Calculated properties

formula & space group & theory & zero-point volume expansion [% of volume] & equilibrium volume at 300 K [Å³ per atom] & mass density at 300 K [g cm⁻³] & static bulk modulus B$_{0}$ [GPa] & volumetric elastic modulus at 0 K [GPa] & volumetric elastic modulus at 300 K [GPa] & measured \\
\hline
L12 Rh$_{3}$Ta & Pm$\bar{3}$m & DFT (r2SCAN) & 0.28 & 14.53 & 13.99 & 285 & 282 & 277 & volume = 14.38 Å³/atom (diffraction) \\
Th3P4-type La$_{3}$Te$_{4}$ & - & r2SCAN+rVV10 & 0.31 & 32.64 & 6.74 & 56 & 55 & 52 & volume = 31.79 Å³/atom (diffraction), bulk modulus = 50 GPa (experimental value quoted in Table 1) \\